{"compound": "Rb2Sr(TeO3)2", "space_group": "R-3", "method": "PBEsol, quasi-harmonic to first order, at constant pressure, with the electrons' part, if any", "heat capacity at constant pressure at 300 K by PBEsol [J/(mol K)]": 241}
{"compound": "CaCdPb", "space_group": "P-62m", "method": "PET-OMAD, quasi-harmonic to first order, at constant pressure (on a structure that the potential relaxed and DFT didn't)", "heat capacity at constant pressure at 300 K by a learned potential [J/(mol K)]": 74.7}
{"compound": "tetragonal Zr2Cu", "method": "PBEsol, harmonic", "ratio of the lowest phonon gap's upper edge to its lower (1 if there is no gap) by PBEsol": 1, "zero-point energy by PBEsol [meV per atom]": 25.3, "vibrational entropy at 298 K by PBEsol [J/(mol K)]": 114.3}
{"compound": "YNi2", "space_group": "Fd-3m", "method": "DFT (PBEsol)", "lowest optical phonon at the zone centre (negative if imaginary) [cm⁻¹]": 131.4, "mean linear thermal expansion coefficient at 300 K [10⁻⁶/K]": 12.06, "mean Grüneisen parameter at 300 K": 1.767, "heat capacity at constant pressure at 300 K [J/(mol K)]": 73.44, "entropy at 298.15 K [J/(mol K)]": 100.44}
{"compound": "WC-type niobium mononitride (NbN)", "method": "PET-OMAD-S (machine-learned potential)", "entropy at 298.15 K [J/(mol K)]": 30.92, "experiment": "NbN (phase not stated): standard entropy = 34.5 J/(mol K) (298 K)"}
{"compound": "half-Heusler MgAuSn", "method": "PBEsol, harmonic, at constant volume", "harmonic heat capacity at 298 K by PBEsol [J/(mol K)]": 71.7}
{"compound": "antifluorite disodium oxide (Na2O)", "system": "at 7.5 GPa", "method": "PET-OMAD-S (machine-learned potential)", "lowest optical phonon at the zone centre (negative if imaginary) [cm⁻¹]": 278.4, "mean linear thermal expansion coefficient at 300 K [10⁻⁶/K]": 18.44, "mean Grüneisen parameter at 300 K": 1.524, "heat capacity at constant pressure at 300 K [J/(mol K)]": 65.85, "entropy at 298.15 K [J/(mol K)]": 65.22, "experiment": "Na2O (Fm-3m) at ambient pressure: heat capacity = 69.1 J/(mol K) (298 K), standard entropy = 75.1 J/(mol K) (298 K)"}
{"compound": "Na2CrF4", "space_group": "P21/c", "method": "a learned potential, quasi-harmonic to first order, at constant pressure, on a structure that the potential relaxed and DFT didn't", "heat capacity at constant pressure at 300 K by a learned potential [J/(mol K)]": 160.3}
{"compound": "ThP2", "space_group": "P21/m", "method": "r2SCAN+rVV10, harmonic, at constant volume", "harmonic heat capacity at 298 K by r2SCAN [J/(mol K)]": 69.0}
{"compound": "LiRuIn2", "space_group": "Fm-3m", "method": "PET-OMAD-S (machine-learned potential)", "lowest optical phonon at the zone centre (negative if imaginary) [cm⁻¹]": 145.6, "mean linear thermal expansion coefficient at 300 K [10⁻⁶/K]": 12.94, "mean Grüneisen parameter at 300 K": 1.747, "heat capacity at constant pressure at 300 K [J/(mol K)]": 94.36, "entropy at 298.15 K [J/(mol K)]": 135.28}
{"compound": "zinc(II) oxide (ZnO)", "method": "DFT (PBEsol)", "lowest optical phonon at the zone centre (negative if imaginary) [cm⁻¹]": 87.53, "mean linear thermal expansion coefficient at 300 K [10⁻⁶/K]": 3.253, "mean Grüneisen parameter at 300 K": 0.506, "heat capacity at constant pressure at 300 K [J/(mol K)]": 40.24, "entropy at 298.15 K [J/(mol K)]": 45.24, "experiment": "linear thermal expansion coefficient = 3 10⁻⁶/K (ceramic, 298 K, 0.5% porosity), Grüneisen parameter = 0.81, heat capacity = 40.2 J/(mol K) (wurtzite, 298 K), standard entropy = 10.4 cal/(mol K) (298 K, heat capacity integration)"}
{"compound": "chalcopyrite LiGaTe2", "space_group": "I-42d", "system": "at 2 GPa", "method": "DFT (PBEsol)", "lowest optical phonon at the zone centre (negative if imaginary) [cm⁻¹]": 35.58, "mean linear thermal expansion coefficient at 300 K [10⁻⁶/K]": 4.997, "mean Grüneisen parameter at 300 K": 0.416, "heat capacity at constant pressure at 300 K [J/(mol K)]": 91.80, "entropy at 298.15 K [J/(mol K)]": 151.00, "experiment": "LiGaTe2 (chalcopyrite, I-42d) at ambient pressure: linear thermal expansion coefficient = 9.8 10⁻⁶/K (303 to 563 K, variable-temperature powder XRD)"}
{"compound": "RbBiOSe", "space_group": "P4/nmm", "method": "PBEsol, harmonic", "ratio of the lowest phonon gap's upper edge to its lower by PBEsol (1 if there is no gap)": 2.63, "zero-point energy by PBEsol [meV per atom]": 25.8, "vibrational entropy at 298 K by PBEsol [J/(mol K)]": 177.2, "harmonic heat capacity at 298 K by PBEsol [J/(mol K)]": 93.6}
{"compound": "RbO3Br", "space_group": "R3m", "method": "DFT (PBEsol)", "mean linear thermal expansion coefficient at 300 K [10⁻⁶/K]": 52.80, "mean Grüneisen parameter at 300 K": 1.584, "heat capacity at constant pressure at 300 K [J/(mol K)]": 109.60, "entropy at 298.15 K [J/(mol K)]": 156.40, "experiment": "standard entropy = 161.1 J/(mol K) (298 K)"}
{"compound": "BaSnS3", "space_group": "Pnma", "system": "temperature: 300", "method": "self-consistent phonons (a learned potential corrected by r2SCAN+rVV10, on DFT's structure as the potential relaxed it when warm)", "vibrational entropy at 300 K by SCPH in a potential corrected to r2SCAN [J/(mol K)]": 165.0, "temperature from which it is stable by SCPH in a potential corrected to r2SCAN [K]": 0.0}
{"compound": "Cs2Mo3As3", "space_group": "P-6m2", "method": "PBEsol, quasi-harmonic to first order, at constant pressure, with the electrons' part, if any", "heat capacity at constant pressure at 300 K by PBEsol [J/(mol K)]": 197.6}
{"compound": "TaNbSn", "space_group": "Cmcm", "system": "element: Sn", "method": "a learned potential, harmonic, at constant volume, on a structure that the potential relaxed and DFT didn't", "harmonic heat capacity at 298 K by a learned potential [J/(mol K)]": 71.4}
{"compound": "HgPtCl6", "space_group": "R-3", "method": "r2SCAN+rVV10, quasi-harmonic to first order, at constant pressure", "heat capacity at constant pressure at 300 K by r2SCAN [J/(mol K)]": 188.8}
{"compound": "Na2S", "space_group": "P-62m", "method": "PBEsol, harmonic", "ratio of the lowest phonon gap's upper edge to its lower (1 if there is no gap) by PBEsol": 1, "zero-point energy by PBEsol [meV per atom]": 30.2, "vibrational entropy at 298 K by PBEsol [J/(mol K)]": 100.8, "experiment": "Na2S (Fm-3m): standard entropy = 97.1 J/(mol K) (298 K)"}
{"compound": "LuBeF5", "space_group": "Pnma", "method": "a learned potential, harmonic, on a structure that the potential relaxed and DFT didn't", "ratio of the lowest phonon gap's upper edge to its lower (1 if there is no gap) by a learned potential": 1.09, "zero-point energy by a learned potential [meV per atom]": 65.1, "vibrational entropy at 298 K by a learned potential [J/(mol K)]": 156.1}
{"compound": "reidite (ZrSiO4)", "space_group": "I41/a", "method": "DFT (PBEsol)", "lowest optical phonon at the zone centre (negative if imaginary) [cm⁻¹]": 197.8, "mean linear thermal expansion coefficient at 300 K [10⁻⁶/K]": 4.338, "mean Grüneisen parameter at 300 K": 1.109, "heat capacity at constant pressure at 300 K [J/(mol K)]": 100.32, "entropy at 298.15 K [J/(mol K)]": 79.32, "experiment": "ZrSiO4 (zircon, I41/amd): linear thermal expansion coefficient = 4 10⁻⁶/K (ceramic, mean), Grüneisen parameter = 0.89 (from thermal expansion, bulk modulus and specific heat, from elastic constants), heat capacity = 98.4 J/(mol K) (298 K), standard entropy = 20.2 cal/(mol K) (298 K)"}
{"compound": "CsCl-type ruthenium aluminide (RuAl)", "method": "DFT (PBEsol)", "mean linear thermal expansion coefficient at 300 K [10⁻⁶/K]": 7.884, "mean Grüneisen parameter at 300 K": 1.828, "heat capacity at constant pressure at 300 K [J/(mol K)]": 45.84, "entropy at 298.15 K [J/(mol K)]": 50.88}
{"compound": "hcp hafnium (Hf)", "space_group": "P63/mmc", "method": "PET-OMAD-S (machine-learned potential)", "lowest optical phonon at the zone centre (negative if imaginary) [cm⁻¹]": 76.24, "mean linear thermal expansion coefficient at 300 K [10⁻⁶/K]": 7.683, "mean Grüneisen parameter at 300 K": 1.167, "heat capacity at constant pressure at 300 K [J/(mol K)]": 24.69, "entropy at 298.15 K [J/(mol K)]": 45.84, "experiment": "linear thermal expansion coefficient = 5.9 10⁻⁶/K (hcp), Grüneisen parameter = 0.98, heat capacity = 6.15 cal/(mol K) (hexagonal, 298 K), standard entropy = 10.41 cal/(mol K) (hexagonal, 298 K)"}
{"compound": "Li2TiWO6", "space_group": "R3", "method": "a learned potential, harmonic, at constant volume, on a structure that the potential relaxed and DFT didn't", "harmonic heat capacity at 298 K by a learned potential [J/(mol K)]": 183}